DFT results

intermetallic Ta4AlW5 (P4/mmm) (+2.4% (100) biaxial strain) was studied in PBEsol, where its cell volume per atom equals 16.7 Å³ per atom.

the sodium manganese oxide Na8Mn4O11 (P1) was studied in r2SCAN+U, where its cell volume per atom equals 11.1 Å³ per atom.

Within r2SCAN, tetragonal perovskite strontium tantalum oxynitride is found to have a cell volume per atom of 12.9 Å³ per atom.

intermetallic FeNi2Rh5 (I4/mmm) was studied in r2SCAN, where its cell volume per atom equals 12.9 Å³ per atom.

Ga2TeS2 (I41md) was studied in r2SCAN, where its cell volume per atom equals 26.1 Å³ per atom.

the magnesium beryllium zinc telluride Mg2BeZn2Te5 (I-4m2) (uniaxial [110] strain of -1.6%) was studied in MS0, where its cell volume per atom equals 29.1 Å³ per atom.

Within r2SCAN, intermetallic CrMn (Pm-3m) is found to have a cell volume per atom of 14.1 Å³ per atom.

ZrAuGa (F-43m) was studied in r2SCAN (remark: doubtful: two programs disagree under PBEsol), where its cell volume per atom equals 20.5 Å³ per atom.

Within r2SCAN+U+rVV10, β-Tl4CrI6 is found to have a cell volume per atom of 36.2 Å³ per atom. When it is measured, the volume is 35.57 Å³/atom (diffraction).

the cobalt iron selenide CoFeSe4 (P2/m) was studied in r2SCAN+rVV10, where its cell volume per atom equals 18.6 Å³ per atom.

Li2HgSiSe3Te (Cc) was studied in MACE-MPA-0 (machine-learned potential), where its cell volume per atom equals 26.8 Å³ per atom.

Within r2SCAN, c-hafnium(IV) nitride (uniaxial [110] strain of -1.5%) is found to have a cell volume per atom of 10.7 Å³ per atom. As measured, unstrained Hf3N4 (I-43d) has a volume of 10.75 Å³/atom (diffraction).

Sc4Fe2In5 (P2/m) was studied in r2SCAN, where its cell volume per atom equals 20.8 Å³ per atom.

SrPbGeS4 (P21/m) was studied in r2SCAN+rVV10, where its cell volume per atom equals 24.6 Å³ per atom.

Within r2SCANh, ordered In0.25Al0.75N (Cm) is found to have a cell volume per atom of 11.5 Å³ per atom.

Mn2CoGa (F-43m) was studied in HSE06 (remark: doubtful), where its cell volume per atom equals 14.8 Å³ per atom.